Calculated properties

Crystal, Space group, System, Theory, Result, experimental value
CuHg2Te2I, Cmc21, -, r2SCAN+rVV10, density 7.23 g/cm³; energy above competing phases 35 meV/atom; cohesive energy 2.19 eV/atom, -
TaHf2Cs2F15, P4/m, -, DFT (r2SCAN), calculated band gap 5.16 eV, -
Eu3PbO, Pm-3m, -, r2SCAN+rVV10, density 9.04 g/cm³; energy above competing phases -77 meV/atom; cohesive energy 4.37 eV/atom; states at Fermi level 0.43 per eV per atom, -
TiAl3-type Ga3Nb, -, (001) plane strained biaxially by +1.5%, DFT-PBEsol, volume 15.8 Å³/atom, "unstrained Ga3Nb (I4/mmm): volume = 15.65 Å³/atom (293 K, diffraction)"
Hg3SiSe2F6, P-3m1, -, r2SCAN+rVV10, density 7.10 g/cm³; energy above competing phases 55 meV/atom; cohesive energy 3.47 eV/atom, -
MoNbS4, Cm, "freestanding sheet, layer number N = 1", PBE+D3(BJ), cleavage energy 0.59 J/m2, -
Ni2LaB2C, I4/mmm, -, DFT-PBEsol, "resistivity times mean free path, ρλ (along c) 18.54 10⁻¹⁶ Ω m²", -
zinc-blende BP, F-43m, -, DFT-PBE, lattice constant a 4.546 Å; density 2.953 g/cm³; mean distance to the nearest neighbour 1.969 Å; mean distance from B to its 4 nearest neighbours 1.969 Å, "a = 4.538 Å, density = 2.9 g/cm³ (sphalerite, low-temperature form)"
CdO, Fm-3m, -, DFT-PBEsol, density of states within about 0.4 eV of the Fermi level 0.300 states/eV per atom; shear modulus (Hill average) 49.02 GPa; Young's modulus (Hill average) 132.3 GPa; elastic constant C11 217.2 GPa; elastic constant C12 110.6 GPa; elastic constant C44 46.37 GPa, -
LiIrO3, Pmma, -, DFT (r2SCAN), volume 10.3 Å³/atom, -
Cu2Ni2Mn, I4/mmm, -, DFT-PBEsol, density 9.10 g/cm³; states at Fermi level 1.03 per eV per atom, -
ThPbF6, P31c, -, r2SCAN+rVV10, density 7.17 g/cm³; cohesive energy 5.57 eV/atom, -
Fe2Rb3Br2Cl7, C2/m, -, r2SCAN+U+rVV10, energy above competing phases -5 meV/atom, -
U5K8Cs2O20, Pmmn, -, r2SCAN+rVV10, density 5.46 g/cm³; energy above competing phases 13 meV/atom; cohesive energy 5.60 eV/atom, -
Li4PtAg, P-3m1, -, DFT (r2SCAN), density 6.32 g/cm³; energy above competing phases 5 meV/atom; cohesive energy 2.82 eV/atom; states at Fermi level 0.26 per eV per atom, -
orthorhombic perovskite NiSmO3, -, -, DFT-PBE, volume 11.2 Å³/atom, volume = 10.96 Å³/atom (diffraction)